Simulation summary

Ba2Rh3 [Fdd2] was studied in r2SCAN, where its (ρλ)_max (worst transport axis) equals 58.9 ×10⁻¹⁶ Ω m² and its spin polarization of the current equals 9 %.
orthorhombic Cs2OsCl2F4 [Fmmm, orthorhombic] was studied in r2SCAN+rVV10 shifted to the HSE06 gap, where its index of refraction along a at a wavelength of 589 nm equals 1.84, its b-axis refractive index at 589 nm equals 1.68 and its refractive index along the c axis at 589 nm equals 1.65.
In experiments on NiI2 (R-3m), the static permittivity is 6.2 (along c, infrared reflectivity). Within r2SCAN+D4, with HSE06's ε∞, CdCl2-type nickel iodide is found to have a total (electronic + ionic) dielectric constant of 7.0.
B2 IrAl [Pm-3m, cubic] (-0.75% (111) biaxial strain) was studied in r2SCAN, where its density of states within about 0.2 eV of the Fermi energy equals 0.246 states/eV per atom, its strain-induced change in total energy equals 2.388 meV atom⁻¹ and its average of the two in-plane principal stresses (tension taken as positive) equals -3.803 GPa.
Within r2SCAN, LaAu2Sn [Fm-3m] is found to have an elastic constant C11 of 104 GPa, an elastic constant C12 of 76.4 GPa and an elastic constant C44 of 17.5 GPa.
Within r2SCAN+U, orthorhombic LiVO(PO4)·2H2O [Cmce, orthorhombic] is found to have an energy above the hull (EAH) of 16 meV atom⁻¹ and a density of 2.65 g/cm^3.
Within HSE06, monoclinic TeSe2 [C2, monoclinic] is found to have a theoretical bandgap energy of 1.17 eV.
Within r2SCAN+rVV10, SrTiO3(110) with a GaF3(10-14) overlayer is found to have an interfacial work of separation of 2.04 J/m2, a smallest cross-interface atomic separation of 1.79 Å and a potential step due to the interface dipole of 2.92 eV.
orthorhombic Na2PtS2 [Immm, orthorhombic] (under uniaxial strain of -1.6% in the [010] direction) was studied in PBEsol (remark: doubtful), where its m_e* equals 0.39 m_e.
triclinic LiBiP2S6 [P-1, triclinic] was studied in r2SCAN+rVV10, where its energy above the hull (EAH) equals 4 meV atom⁻¹, its cohesive energy equals 3.54 eV/atom, its density equals 3.64 g/cm^3 and its E_form (SOC) equals -0.536 eV/atom.
Within r2SCAN, cubic SrCu4Bi [F-43m, cubic] is found to have an ε_2^inter(3 eV) of 13 and an ε_2^inter(5 eV) of 6.5.
The (010) facet of triclinic CuTiF6 (copper(II) hexafluorotitanate) [P-1, triclinic] (terminated by F over 2 F) was studied in r2SCAN, where its outward displacement of the outermost F atoms relative to the slab centre equals -0.01 Å.
In experiments on Al2SnOCl6 (P21/c), the volume is 27.21 Å³/atom (diffraction). monoclinic Al2SnOCl6 [P2_1/c, monoclinic] was studied in r2SCAN+rVV10, where its volume per atom equals 25.9 Å^3/atom.
tetragonal Pt12Zn3Al [P4/mmm, tetragonal] was studied in r2SCAN, where its incompressibility equals 239 GPa.
Within rev-vdW-DF2, monoclinic ZrSn2PtSe8 [P2/m, monoclinic] (at p = 1 GPa) is found to have a volume per atom of 24.5 Å^3/atom.
orthorhombic Y3TaB7 [Cmcm, orthorhombic] was studied in r2SCAN, where its Fermi-level DOS including spin-orbit effects equals 0.30 per eV per atom and its atomisation energy per atom including spin-orbit effects equals 6.40 eV/atom.
Within r2SCAN, a neutral O vacancy defect in monoclinic SrGa2O4 (strontium gallate) [P2_1/c, monoclinic] (4e site (0.26, 0.59, 0.54), under O-rich conditions) is found to have an energy of formation with atoms fixed at their unrelaxed positions of 4.86 eV and a change in total magnetization of 0.0 Bohr magnetons.
monoclinic AgCuO2 [P2/m, monoclinic] was studied in r2SCAN+U, where its E_f equals -0.50 eV/atom.
CaAu6Zn6 [Immm] was studied in r2SCAN, where its hyperbolic bandwidth equals 0.00 eV and its interband ε_2 averaged over 800–2500 nm equals 64.
Within r2SCAN, a tetragonal RhAu2Zn3(001) slab [P4/mmm, tetragonal] (terminated by half a plane of Zn over Au, Zn and Rh) is found to have a surface energy γ of 1.15 J/m2.
When RbAuTe (P63/mmc) is measured, the volume is 32.81 Å³/atom (diffraction). Within r2SCAN+rVV10, hexagonal RbAuTe [P6_3/mmc, hexagonal] is found to have a volume per atom of 32.8 Å^3/atom.
Antisite In on the S sublattice in spinel magnesium indium sulfide (at the chemical potential limit most favorable to the defect) was studied in r2SCAN with HSE06 band edges, where its energy of formation for net charge +3 with the electron chemical potential at the VBM equals -3.16 eV, its energy of formation for net charge +2 with the electron chemical potential at the VBM equals -0.77 eV, its energy of formation for net charge +1 with the electron chemical potential at the VBM equals 1.17 eV, its energy of formation for net charge -1 with the electron chemical potential at the VBM equals 5.85 eV, its energy of formation for net charge -2 with the electron chemical potential at the VBM equals 8.56 eV and its energy of formation for net charge -3 with the electron chemical potential at the VBM equals 11.49 eV.
Ni3Ti2Te3O16 [Cm] was studied in HSE06, where its theoretical minimum direct band gap equals 2.09 eV and its theoretical band gap including spin-orbit coupling equals 2.09 eV.
Within r2SCAN shifted to the HSE06 gap, orthorhombic CsMgH3 is found to have a long-wavelength index of refraction of 1.78, an electronic dielectric constant of 3.17, a refractive index n (λ = 589 nm) of 1.83, a zero-frequency electronic birefringence Δn(0) of 0.015, an optical anisotropy Δn (589 nm) of 0.017 and an Abbe coefficient of 24.
orthorhombic RbKAgP [Ama2, orthorhombic] was studied in PET-OMat-S (machine-learned potential), where its Hill-averaged shear modulus G_H equals 7.68 GPa, its VRH Young's modulus equals 20.39 GPa, its polycrystalline Poisson's ratio ν (Hill average) equals 0.328, its speed of sound (longitudinal, polycrystalline) equals 2.915 km/s, its polycrystalline transverse sound velocity equals 1.476 km/s and its elastic-constant Debye temperature T_D equals 156.8 K.
Within r2SCAN, a P–La defect pair (P_Si–La_Zr) in tetragonal ZrSiO4 (zirconium silicate) [I4_1/amd, tetragonal] is found to have a relative energy of the most stable configuration found at 4.68 Å separation (q = 0, closest pair set to zero) of 0.28 eV.
Within r2SCAN, orthorhombic ordered Ba0.5Ca0.5O [Pnma, orthorhombic] is found to have a constant-volume specific heat (Cv, 298 K) of 0.420 J/(g K).
Within PBEsol+DMFT, hexagonal YRu3AlBi [P-6m2, hexagonal] is found to have a largest screened d-shell local moment in the paramagnetic phase of 0.274 Bohr magnetons, a maximum instantaneous local moment of a d shell of 1.508 Bohr magnetons and a mass enhancement factor of 1.358.
rhombohedral Bi2Ge3S6 [R3m, rhombohedral] was studied in r2SCAN+rVV10, where its density equals 5.45 g/cm^3, its decomposition energy (negative if stable) equals 130 meV atom⁻¹, its cohesive energy equals 3.49 eV/atom and its electronic density of states at the Fermi level N(E_F) equals 0.16 per eV per atom.
Within r2SCAN+rVV10, an orthorhombic ZnGaNOF6(110) slab [Pnma, orthorhombic] is found to have a surface energy γ of 0.58 J/m2.
tetragonal MgZr2Cu [P4mm, tetragonal] was studied in r2SCAN, where its incompressibility equals 77 GPa.
orthorhombic ordered Hg0.5Cd0.5Te [Pbam, orthorhombic] was studied in DD-RSH-CAM with spin-orbit coupling, where its theoretical difference between the lowest direct and fundamental band gaps (E_dir − E_g) in DD-RSH-CAM equals 0.00 eV.